{"compound": "platinum monogermanide (PtGe)", "space_group": "P6₃/mmc", "method": "r²SCAN", "remark": "metallic, and in good metals electrons carry most of the heat", "bulk over shear modulus": 3.33, "longitudinal sound speed [km/s]": 4.25, "transverse sound speed [km/s]": 1.97, "mean sound speed [km/s]": 2.22, "Debye temperature [K]": 256, "minimum lattice thermal conductivity [W/(m K)]": 0.68, "lab value": "PtGe (orthorhombic MnP-type, Pnma): Debye temperature = 274 K (ceramic, calorimetric, low-temperature specific heat fit below 6 K)"}
{"compound": "Ni₂RuZn", "space_group": "P4/mmm", "method": "r²SCAN", "remark": "metallic, and in good metals electrons carry most of the heat", "bulk over shear modulus": 2.15, "longitudinal sound speed [km/s]": 5.80, "transverse sound speed [km/s]": 3.11, "mean sound speed [km/s]": 3.47, "Debye temperature [K]": 453, "minimum lattice thermal conductivity [W/(m K)]": 1.3}
{"compound": "Ca₂ZnAl", "space_group": "Amm2", "method": "r²SCAN", "remark": "metallic, and in good metals electrons carry most of the heat", "bulk over shear modulus": 1.60, "longitudinal sound speed [km/s]": 4.86, "transverse sound speed [km/s]": 2.84, "mean sound speed [km/s]": 3.15, "Debye temperature [K]": 313, "minimum lattice thermal conductivity [W/(m K)]": 0.66}
{"compound": "CdP₄O₁₁", "space_group": "P1̄", "method": "r²SCAN", "bulk over shear modulus": 1.30, "longitudinal sound speed [km/s]": 4.31, "transverse sound speed [km/s]": 2.66, "mean sound speed [km/s]": 2.93, "Debye temperature [K]": 366, "minimum lattice thermal conductivity [W/(m K)]": 0.94}
{"compound": "Cu₃SnSe₃S", "space_group": "Cm", "method": "r²SCAN", "remark": "metallic, and in good metals electrons carry most of the heat", "bulk over shear modulus": 2.85, "longitudinal sound speed [km/s]": 4.32, "transverse sound speed [km/s]": 2.11, "mean sound speed [km/s]": 2.37, "Debye temperature [K]": 254, "minimum lattice thermal conductivity [W/(m K)]": 0.61}
{"compound": "Lu₃Y₁₃O₂₄", "space_group": "P1", "method": "r²SCAN", "bulk over shear modulus": 2.24, "longitudinal sound speed [km/s]": 6.44, "transverse sound speed [km/s]": 3.41, "mean sound speed [km/s]": 3.81, "Debye temperature [K]": 462, "minimum lattice thermal conductivity [W/(m K)]": 1.2}
{"compound": "Sc6Rh5", "space_group": "Immm", "method": "r²SCAN", "remark": "metallic, and in good metals electrons carry most of the heat", "bulk over shear modulus": 2.55, "longitudinal sound speed [km/s]": 5.36, "transverse sound speed [km/s]": 2.72, "mean sound speed [km/s]": 3.05, "Debye temperature [K]": 347, "minimum lattice thermal conductivity [W/(m K)]": 0.88}
{"compound": "Ca₃Cu₄", "space_group": "Cmcm", "method": "r²SCAN", "remark": "metallic, and in good metals electrons carry most of the heat", "bulk over shear modulus": 2.39, "longitudinal sound speed [km/s]": 4.34, "transverse sound speed [km/s]": 2.25, "mean sound speed [km/s]": 2.52, "Debye temperature [K]": 272, "minimum lattice thermal conductivity [W/(m K)]": 0.65}
{"compound": "Tl(NO₃)₂", "space_group": "P1", "method": "r²SCAN", "bulk over shear modulus": 1.71, "longitudinal sound speed [km/s]": 2.09, "transverse sound speed [km/s]": 1.20, "mean sound speed [km/s]": 1.33, "Debye temperature [K]": 162, "minimum lattice thermal conductivity [W/(m K)]": 0.42}
{"compound": "Ca5Ge4", "space_group": "C2/m", "method": "r²SCAN", "remark": "metallic, and in good metals electrons carry most of the heat", "bulk over shear modulus": 1.38, "longitudinal sound speed [km/s]": 5.04, "transverse sound speed [km/s]": 3.06, "mean sound speed [km/s]": 3.38, "Debye temperature [K]": 341, "minimum lattice thermal conductivity [W/(m K)]": 0.71}
{"compound": "SrCaRh₂Zn", "space_group": "Imm2", "method": "r²SCAN", "remark": "metallic, and in good metals electrons carry most of the heat", "bulk over shear modulus": 2.62, "longitudinal sound speed [km/s]": 4.24, "transverse sound speed [km/s]": 2.14, "mean sound speed [km/s]": 2.39, "Debye temperature [K]": 257, "minimum lattice thermal conductivity [W/(m K)]": 0.62}
{"compound": "CuPdP2O7", "space_group": "C2/c", "method": "r²SCAN", "bulk over shear modulus": 1.84, "longitudinal sound speed [km/s]": 5.07, "transverse sound speed [km/s]": 2.85, "mean sound speed [km/s]": 3.17, "Debye temperature [K]": 410, "minimum lattice thermal conductivity [W/(m K)]": 1.1}
{"compound": "CaMg₁₄Zr", "space_group": "P4/mmm", "method": "r²SCAN", "remark": "metallic, and in good metals electrons carry most of the heat", "bulk over shear modulus": 1.99, "longitudinal sound speed [km/s]": 5.63, "transverse sound speed [km/s]": 3.09, "mean sound speed [km/s]": 3.44, "Debye temperature [K]": 359, "minimum lattice thermal conductivity [W/(m K)]": 0.81}
{"compound": "CaHfPd₆", "space_group": "P4/mmm", "method": "r²SCAN", "remark": "metallic, and in good metals electrons carry most of the heat", "bulk over shear modulus": 2.42, "longitudinal sound speed [km/s]": 4.45, "transverse sound speed [km/s]": 2.29, "mean sound speed [km/s]": 2.57, "Debye temperature [K]": 301, "minimum lattice thermal conductivity [W/(m K)]": 0.78}
{"compound": "NdGaGe₂O₇", "space_group": "P2₁/c", "method": "r²SCAN", "bulk over shear modulus": 2.35, "longitudinal sound speed [km/s]": 6.33, "transverse sound speed [km/s]": 3.30, "mean sound speed [km/s]": 3.69, "Debye temperature [K]": 474, "minimum lattice thermal conductivity [W/(m K)]": 1.3}
{"compound": "Sc₃RhGa₂", "space_group": "P4/mmm", "method": "r²SCAN", "remark": "metallic, and in good metals electrons carry most of the heat", "bulk over shear modulus": 2.61, "longitudinal sound speed [km/s]": 5.13, "transverse sound speed [km/s]": 2.58, "mean sound speed [km/s]": 2.90, "Debye temperature [K]": 329, "minimum lattice thermal conductivity [W/(m K)]": 0.84}
{"compound": "La4Co3Al16", "space_group": "P4/mmm", "method": "r²SCAN", "remark": "metallic, and in good metals electrons carry most of the heat", "bulk over shear modulus": 1.31, "longitudinal sound speed [km/s]": 6.24, "transverse sound speed [km/s]": 3.84, "mean sound speed [km/s]": 4.24, "Debye temperature [K]": 473, "minimum lattice thermal conductivity [W/(m K)]": 1.1}
{"compound": "BaPdCuSb2", "space_group": "P4/nmm", "method": "r²SCAN", "remark": "metallic, and in good metals electrons carry most of the heat", "bulk over shear modulus": 2.42, "longitudinal sound speed [km/s]": 3.78, "transverse sound speed [km/s]": 1.95, "mean sound speed [km/s]": 2.19, "Debye temperature [K]": 225, "minimum lattice thermal conductivity [W/(m K)]": 0.51}
{"compound": "KEu₂CuS₆", "space_group": "Fddd", "method": "r²SCAN", "bulk over shear modulus": 1.81, "longitudinal sound speed [km/s]": 3.30, "transverse sound speed [km/s]": 1.86, "mean sound speed [km/s]": 2.07, "Debye temperature [K]": 213, "minimum lattice thermal conductivity [W/(m K)]": 0.47}
{"compound": "Pt₁₂Ga₃Sn", "space_group": "P4/mmm", "method": "r²SCAN", "remark": "metallic, and in good metals electrons carry most of the heat", "bulk over shear modulus": 2.82, "longitudinal sound speed [km/s]": 4.37, "transverse sound speed [km/s]": 2.15, "mean sound speed [km/s]": 2.41, "Debye temperature [K]": 289, "minimum lattice thermal conductivity [W/(m K)]": 0.78}
{"compound": "La₃AuZn₂", "space_group": "P4/mmm", "method": "r²SCAN", "remark": "metallic, and in good metals electrons carry most of the heat", "bulk over shear modulus": 2.14, "longitudinal sound speed [km/s]": 3.43, "transverse sound speed [km/s]": 1.84, "mean sound speed [km/s]": 2.05, "Debye temperature [K]": 205, "minimum lattice thermal conductivity [W/(m K)]": 0.44}
{"compound": "C₁₆H₁₅AgN₄O₃S", "space_group": "P1̄", "method": "r2SCAN+rVV10", "bulk over shear modulus": 2.61, "longitudinal sound speed [km/s]": 3.14, "transverse sound speed [km/s]": 1.58, "mean sound speed [km/s]": 1.77, "Debye temperature [K]": 241, "minimum lattice thermal conductivity [W/(m K)]": 0.73}
{"compound": "MgMnO(AsO₄)", "space_group": "P2₁2₁2₁", "method": "r2SCAN+U", "bulk over shear modulus": 2.28, "longitudinal sound speed [km/s]": 5.08, "transverse sound speed [km/s]": 2.67, "mean sound speed [km/s]": 2.98, "Debye temperature [K]": 380, "minimum lattice thermal conductivity [W/(m K)]": 1.1}
{"compound": "BaCu(SeO₄)₂", "space_group": "P1̄", "method": "r²SCAN", "bulk over shear modulus": 1.88, "longitudinal sound speed [km/s]": 4.21, "transverse sound speed [km/s]": 2.35, "mean sound speed [km/s]": 2.61, "Debye temperature [K]": 324, "minimum lattice thermal conductivity [W/(m K)]": 0.86}
{"compound": "Ca₄Sb₂Te", "space_group": "I4̄2d", "method": "r2SCAN+rVV10", "bulk over shear modulus": 1.59, "longitudinal sound speed [km/s]": 4.31, "transverse sound speed [km/s]": 2.52, "mean sound speed [km/s]": 2.80, "Debye temperature [K]": 268, "minimum lattice thermal conductivity [W/(m K)]": 0.54}
{"compound": "CoRh7", "space_group": "Fm-3m", "method": "r²SCAN", "remark": "metallic, and in good metals electrons carry most of the heat", "bulk over shear modulus": 1.97, "longitudinal sound speed [km/s]": 6.13, "transverse sound speed [km/s]": 3.37, "mean sound speed [km/s]": 3.76, "Debye temperature [K]": 470, "minimum lattice thermal conductivity [W/(m K)]": 1.3}
{"compound": "CoMn₂V₃(PO₄)₆", "space_group": "P1", "method": "r2SCAN+U", "bulk over shear modulus": 2.49, "longitudinal sound speed [km/s]": 7.77, "transverse sound speed [km/s]": 3.97, "mean sound speed [km/s]": 4.45, "Debye temperature [K]": 577, "minimum lattice thermal conductivity [W/(m K)]": 1.7}
{"compound": "Ag₄PdF₇", "space_group": "P1", "method": "r²SCAN", "bulk over shear modulus": 6.45, "longitudinal sound speed [km/s]": 3.47, "transverse sound speed [km/s]": 1.24, "mean sound speed [km/s]": 1.41, "Debye temperature [K]": 173, "minimum lattice thermal conductivity [W/(m K)]": 0.56}
{"compound": "LaNiSn₃", "space_group": "I4mm", "method": "r²SCAN", "remark": "metallic, and in good metals electrons carry most of the heat", "bulk over shear modulus": 2.90, "longitudinal sound speed [km/s]": 3.78, "transverse sound speed [km/s]": 1.84, "mean sound speed [km/s]": 2.06, "Debye temperature [K]": 213, "minimum lattice thermal conductivity [W/(m K)]": 0.50}
{"compound": "CrRuIrGa", "space_group": "F-43m", "method": "r²SCAN", "bulk over shear modulus": 1.73, "longitudinal sound speed [km/s]": 5.90, "transverse sound speed [km/s]": 3.37, "mean sound speed [km/s]": 3.75, "Debye temperature [K]": 469, "minimum lattice thermal conductivity [W/(m K)]": 1.2}
{"compound": "FeMo₂O₈(O₂)", "space_group": "P1̄", "method": "r2SCAN+rVV10", "bulk over shear modulus": 1.60, "longitudinal sound speed [km/s]": 3.78, "transverse sound speed [km/s]": 2.21, "mean sound speed [km/s]": 2.45, "Debye temperature [K]": 307, "minimum lattice thermal conductivity [W/(m K)]": 0.81}
{"compound": "Ti₂MoGe₂", "space_group": "P4/mbm", "method": "r²SCAN", "remark": "metallic, and in good metals electrons carry most of the heat", "bulk over shear modulus": 1.94, "longitudinal sound speed [km/s]": 6.29, "transverse sound speed [km/s]": 3.48, "mean sound speed [km/s]": 3.87, "Debye temperature [K]": 462, "minimum lattice thermal conductivity [W/(m K)]": 1.2}